{"compound": "orthorhombic Cu4Ni4Th2P", "space_group": "Amm2", "method": "r2SCAN meta-GGA", "density [g/cm³]": 10.01, "energy above competing phases [meV/atom]": 75, "cohesive energy [eV/atom]": 4.94, "states at Fermi level [per eV per atom]": 0.60}
{"compound": "orthorhombic Ca5Sb4", "space_group": "Cmce", "method": "r²SCAN+rVV10", "density [g/cm³]": 4.19, "energy above competing phases [meV/atom]": -7, "cohesive energy [eV/atom]": 3.66}
{"compound": "cubic SnAgLi2", "space_group": "Fm-3m", "experiment": "volume = 17.68 Å³/atom (diffraction)", "method": "GGA-PBE", "volume [Å³ per atom]": 17.4}
{"compound": "trigonal WTaC", "space_group": "P3m1", "method": "r2SCAN meta-GGA", "resistivity at 300 K [μΩ cm]": 11.9}
{"compound": "W2IrCu", "space_group": "Pmm2", "method": "SevenNet-l3i5 (machine-learned potential)", "shear modulus (Hill average) [GPa]": 55.54, "Young's modulus (Hill average) [GPa]": 156.4, "Poisson's ratio (Hill average)": 0.408, "longitudinal speed of sound in a polycrystal [km/s]": 4.507, "transverse speed of sound in a polycrystal [km/s]": 1.776, "elastic Debye temperature [K]": 244.6}
{"compound": "full-Heusler GaTaFe2", "method": "GGA-PBE", "density [g/cm³]": 11.64, "cohesive energy [eV/atom]": 5.46, "states at Fermi level [per eV per atom]": 0.05}
{"compound": "rhombohedral YScO3", "space_group": "R-3c", "method": "GGA-PBEsol", "volume [Å³ per atom]": 13.8}
{"compound": "KLuS2", "space_group": "P63/mmc", "method": "r2SCAN meta-GGA", "formation energy [eV per atom]": -2.09}
{"compound": "CuMgVO4", "space_group": "Cmcm", "method": "r2SCAN meta-GGA", "density [g/cm³]": 4.39, "energy above competing phases [meV/atom]": 17, "cohesive energy [eV/atom]": 5.37}
{"compound": "tetragonal AgHf", "space_group": "P4/nmm", "method": "r2SCAN meta-GGA", "formation energy [eV per atom]": -0.11}
{"compound": "tetragonal ZnNaBN2", "space_group": "I-4m2", "method": "HSE06 hybrid DFT", "net magnetic moment [μB per atom]": 0.00}
{"compound": "zinc-blende GaAs", "space_group": "F-43m", "system": "-1.5% uniaxial strain along [110]", "experiment": "unstrained GaAs (F-43m): band gap = 1.5 eV (0 K)", "method": "PBE0@PBE", "calculated smallest direct gap [eV]": 1.897}